Simulation summary

rev-vdW-DF2 gives NbWHf2Te8 [Pmm2] a D(E) averaged from about 0.4 eV below to about 0.4 eV above EF of 0.562 states/eV per atom.
r²SCAN predicts that NaLiTi3O7 [Fmmm] has an EFG tensor eigenvalue Vzz for Na of -0.66 ×10²¹ V/m², an electric field gradient asymmetry η at the sodium nucleus of 0.17, a Na NQCC (absolute value) of 1.65 MHz, a highest ν_NQR(Na) of 0.830 MHz, an EFG tensor eigenvalue Vzz for Li of -0.086 ×10²¹ V/m² and an electric field gradient asymmetry η at the lithium nucleus of 0.76.
r²SCAN gives Fe3Rh3Si2 [R3m] a heat of formation of -0.49 eV per atom.
r2SCAN+rVV10 gives amorphous C:H (84 at.% C and 16 at.% H, ρ = 2.822 g/cm³) (remark: a learned potential made the glass; the glass is under strong stress) a pressure P of 14.5 GPa.
r2SCAN+rVV10 predicts that C7H5BF2O3 [P2_1/c] has a number of 2p electrons per oxygen atom in filled states of 4.8, an occupied O 2p band centre relative to the VBM of -3.92 eV, a number of 2p electrons per fluorine atom in filled states of 5.2 and an occupied F 2p band centre relative to the VBM of -5.86 eV.
r²SCAN predicts that Li2EuGeSe3S [Cm] has a me* (7° from [100]) of 0.41 m0, an electron m* (∥ b) of 0.52 m0 and an electron effective mass along a direction 7° from the reciprocal axis c* of 0.53 m0.
r²SCAN predicts that Ba6SrBr14 [R-3] has a calculated band-gap energy of 5.14 eV.
r²SCAN predicts that a (20-1)-oriented CaAl4O7 surface [C2/c] (terminated by Al over 2 O) has a displacement of surface aluminum atoms away from the middle of the slab of -0.39 Å.
HSE predicts that CaPtPb2O6 [Cmmm] (+4.5% [100] uniaxial strain, lateral dimensions fixed) has a lowest zone-center optical phonon frequency (negative if imaginary) of 43.88 cm^-1.
r2SCAN with HSE06 band edges gives the barium vacancy in BaTi2O5 [Pnma] a trap level Et − Ev (3+/4+) of 0.20 eV, a trap depth Ec − Et (3+/4+) of 4.34 eV, a trap level Et − Ev (2+/3+) of 1.02 eV, a trap depth Ec − Et (2+/3+) of 3.52 eV, a trap level Et − Ev (+/2+) of 1.46 eV and a trap depth Ec − Et (+/2+) of 3.07 eV.
r2SCAN+rVV10 gives rock-salt CsBr [Fm-3m] a V/N of 47.1 Å3/atom.
DFT-LDA predicts that C2N2Se3 [Pnma] (P = 3 GPa) has a V/N of 16.9 Å3/atom. As measured, C2N2Se3 (Pnma) at ambient pressure has a volume of 21.32 Å³/atom (125 K, diffraction).
rSCAN predicts that SrAs2Se2S2 [P1] (remark: doubtful) has a directional harmonic mean hole mass ⟨1/mh*⟩⁻¹ of 1.296 m0.
HSE predicts that the boron vacancy in B2CS [I-42d] has a trap level Et − Ev (0/+) of 0.05 eV, a trap depth Ec − Et (0/+) of 2.17 eV, a trap level Et − Ev (−/0) of 0.56 eV and a trap depth Ec − Et (−/0) of 1.66 eV.
r²SCAN gives α-ThSi2-type LaGe2 an EFG tensor eigenvalue Vzz for La of 3.00 ×10²¹ V/m², an electric field gradient asymmetry η at the lanthanum nucleus of 0.00, a La NQCC (absolute value) of 14.9 MHz, a highest ν_NQR(La) of 3.20 MHz, an EFG tensor eigenvalue Vzz for Ge of -10.5 ×10²¹ V/m² and an electric field gradient asymmetry η at the germanium nucleus of 0.06.
MACE-MPA-0 (machine-learned potential) predicts that stannite Cu2CdGeSe4 (+2.4% [110] uniaxial strain) has an E(ε) − E(0) of 2.509 meV atom⁻¹ and a uniaxial tensile stress (negative in compression) of 1.392 GPa.
r²SCAN predicts that BaCa2O3 [Cmcm] has a total magnetic moment per atom of 0.00 Bohr magnetons per atom.
r2SCAN+rVV10 shifted to the HSE06 gap predicts that C28H28CuN14 [P-1] has a refractive index for 589 nm light polarised at an angle of 41° to the b-axis of 1.71, a n (λ = 589 nm, E at 32° to c) of 1.73 and a n (λ = 589 nm, E at 30° to a) of 1.85.
r2SCAN+U gives MnSb4O12 [P1] a minimum Mn–O interatomic distance of 1.86 Å and a minimum Sb–O interatomic distance of 1.88 Å.
r2SCAN+rVV10 gives MnGa2Te3S [P1] (at a temperature of 300 K) a 100 × F_cubic/F_harmonic at classical thermal displacements of 20, a percent 4-phonon contribution to τ⁻¹ of heat-carrying phonons of 10 and a Wigner coherence term as a percentage of total κL of 1.
HISS gives Zr2VMo2 [R-3m] a lowest zone-center optical phonon frequency (negative if imaginary) of 132.5 cm^-1.
r2SCAN+U+rVV10 gives Tl2MnI2Br2 [C2/m] a magnitude of the Mn spin magnetic moment with spin-orbit coupling of 4.50 μ_B.
r²SCAN gives Hf2Pd3Zn2 [C2/m] a Zn NQCC (absolute value) of 11.7 MHz and a highest ν_NQR(Zn) of 3.41 MHz.
r²SCAN gives Cu2CdSiSeS3 [Cm] a heat of formation of -0.59 eV per atom.